DFT results

[r2SCAN + SOC] La4Ti3O12 (R-3), electrons: Seebeck coefficient S at T = 600 K and doping concentration 1e+18 cm⁻³ = -841 μV K⁻¹, Seebeck coefficient S at T = 600 K and doping concentration 1e+19 cm⁻³ = -643 μV K⁻¹, Seebeck coefficient S at T = 600 K and doping concentration 1e+20 cm⁻³ = -444 μV K⁻¹, Seebeck coefficient S at T = 600 K and doping concentration 1e+21 cm⁻³ = -244 μV K⁻¹
[r2SCAN with HSE06 band edges] Sb2(SO4)3 (P21/c, monoclinic), Sn-for-Sb substitution, site multiplicity 4, Wyckoff letter e, coordinates 0.12 0.2 0.44: (+/−) transition level above the valence band = 1.96 eV, (+/−) transition level below the conduction band = 3.62 eV
[r2SCAN meta-GGA] KSbO3-type Bi3Ru3O11: total spin mag. moment incl. SO coupling = 0.64 μB per formula unit
[r2SCAN meta-GGA] TaPd5Al2 (I4/mmm, tetragonal) (remark: metallic, and in good metals electrons carry most of the heat): Pugh's ductility index (B/G) = 2.65, longitudinal sound velocity vL = 5.23 km s⁻¹, vt = 2.62 km s⁻¹, mean sound velocity vm = 2.94 km s⁻¹, Debye temperature θD = 358 K, minimum lattice contribution to the thermal conductivity = 0.97 W/(m·K)
[r2SCAN meta-GGA] BaIrO3 (P63mc): wavelength of the reflectance dip = 600 nm, dip reflectivity R_dip = 10 %
[r2SCAN+rVV10 shifted to the HSE06 gap] Ag2RuBr4F2 (C2/m, monoclinic): n∞ = 2.32, ion-clamped dielectric constant = 5.39, 589 nm refractive index = 2.74, optical birefringence (λ → ∞) = 0.240, birefringence (λ = 589 nm) = 0.578, direct-transition absorption onset at α = 1 × 10⁴ cm⁻¹ = 2.12 eV
[r2SCAN meta-GGA] CaCuIn5 (P4/mmm, tetragonal): average partial charge on calcium by Bader partitioning = 1.29 e, average partial charge on copper by Bader partitioning = -0.39 e, average partial charge on indium by Bader partitioning = -0.18 e
[r2SCAN with HSE06 band edges] Ba2NdSbO6 (R-3, rhombohedral), Ba-site vacancy, growth conditions giving the lowest defect formation energy: formation energy in the +2 charge state with the Fermi level at the valence band maximum = 3.48 eV, formation energy in the +1 charge state with the Fermi level at the valence band maximum = 3.16 eV, formation energy in the -1 charge state with the Fermi level at the valence band maximum = 4.59 eV, formation energy in the -2 charge state with the Fermi level at the valence band maximum = 5.64 eV
[r2SCAN meta-GGA] Ag2CuF6 (P2/m): net spin moment = 0.00 μ_B/atom
[PET-OMAD-S (machine-learned potential)] YSc2Al2N5 (R3m, rhombohedral): enthalpy of formation = -1.63 eV atom⁻¹
[SevenNet-l3i5 (machine-learned potential)] CuAuSn8 (C222, orthorhombic): enthalpy of formation = -0.03 eV atom⁻¹
[r2SCAN meta-GGA] Fe5Co4Ge (C2/m, monoclinic), (001) facet: work function = 4.60 eV
[r2SCAN+rVV10] K2HgReCl8 (P2/m): net spin moment = 0.00 μ_B/atom
[evGW0@r2SCAN] C12H6N2O2S2 (P21/c, monoclinic): calculated energy gap = 2.70 eV
[r2SCAN meta-GGA] SrCu2GeSe4 (Ama2, orthorhombic): Pugh's ductility index (B/G) = 1.86, longitudinal sound velocity vL = 3.91 km s⁻¹, vt = 2.19 km s⁻¹, mean sound velocity vm = 2.44 km s⁻¹, Debye temperature θD = 252 K, minimum lattice contribution to the thermal conductivity = 0.56 W/(m·K) [experiment: Debye temperature = 240 K (polycrystal, calorimetric, Cp/T against T^2)]
[r2SCAN meta-GGA] Na2MgZrS4 (P2/m, monoclinic): hole eff. mass (2° from a) = 0.57 m_0, hole eff. mass (b direction) = 1.1 m_0, hole mass 2° off the ab-plane normal = 6.5 m_0
[r2SCAN meta-GGA] Ac4IrCSeI (C2/m), (001) surface: E_surf = 0.31 J/m^2
[r2SCAN meta-GGA] Ag2Zn8Al3 (P2/m, monoclinic): average partial charge on silver by Bader partitioning = -0.50 e, average partial charge on zinc by Bader partitioning = -0.15 e, average partial charge on aluminum by Bader partitioning = 0.74 e
[r2SCAN with HSE06 band edges] RbTmO2 (R-3m, rhombohedral), N-for-O substitution, growth conditions giving the lowest defect formation energy: formation energy in the +2 charge state with the Fermi level at the valence band maximum = 0.50 eV, formation energy in the +1 charge state with the Fermi level at the valence band maximum = 1.05 eV, formation energy in the 0 charge state with the Fermi level at the valence band maximum = 2.43 eV, formation energy in the -1 charge state with the Fermi level at the valence band maximum = 4.90 eV
[r2SCAN+rVV10] Ba6Te3SCl2 (C2/m): Ba–S nearest-neighbor distance = 3.19 Å, Ba–Cl nearest-neighbor distance = 3.30 Å, Ba–Te nearest-neighbor distance = 3.37 Å
[r2SCAN meta-GGA] a-Fe–Co–Zr–B (56 at.% Fe, 25 at.% Co, 5 at.% Zr and 14 at.% B) (remark: a learned potential made the glass): harmonic lattice specific heat CV at 500 K = 0.457 J g⁻¹ K⁻¹, harmonic lattice specific heat CV at 600 K = 0.464 J g⁻¹ K⁻¹
[r2SCAN meta-GGA] Sc5Co2Te (I4/mcm, tetragonal): net spin moment = 0.13 μ_B/atom
[r2SCAN+rVV10] 1L-phosphorene/Pb(111) interface: work per unit area to rigidly separate the interface = 0.488 J/m^2, interfacial spacing = 3.25 Å, work function Φ of the contact = 3.88 eV, E_vac(with sheet) − E_vac(without sheet) = 0.515 eV
[HSE06 hybrid DFT] MnNb2O6 (Pbcn, orthorhombic): calculated energy gap = 3.34 eV